Measurements on Cu2ZnGeS4 (I-4) find a band gap of 2.25 eV (single crystal, spectroscopic ellipsometry at room temperature). When kesterite CZGS (#82) is calculated with HSE, the calculated least direct gap is 1.91 eV. When mixed-valence perovskite CsAuCl₃ is calculated with HSEsol, the calculated least direct gap is 1.58 eV, the density is 4.84 g/cm³ and the energy above competing phases is -11 meV/atom. As measured, ZnGa2Se4 (I-4) has a band gap of 2.2 eV (defect chalcopyrite, 298 K, approximate) and a density of 5.21 g/cm³ (defect chalcopyrite, structure type marked uncertain). We ran r2SCANh on defect chalcopyrite zinc selenogallate and found that its calculated least direct gap is 2.63 eV, its density is 5.12 g/cm³ and its energy above competing phases is -27 meV/atom. We ran HSE on NaPbSCl (#123) and found that its calculated least direct gap is 1.28 eV.